Calculated properties

CaAg2Ge2 (space group I4/mmm), compare: mixture / DFT (LDA) / V0 (LDA) 19.11 Å³/atom / E_f (LDA) -0.373 eV atom⁻¹ [measured: volume = 20.49 Å³/atom (diffraction)]